composition, source, volume of the unit cell [Å³]
"K2OsCl4O2 (I4/mmm, Z = 2, diffraction)", lab-measured, 427.5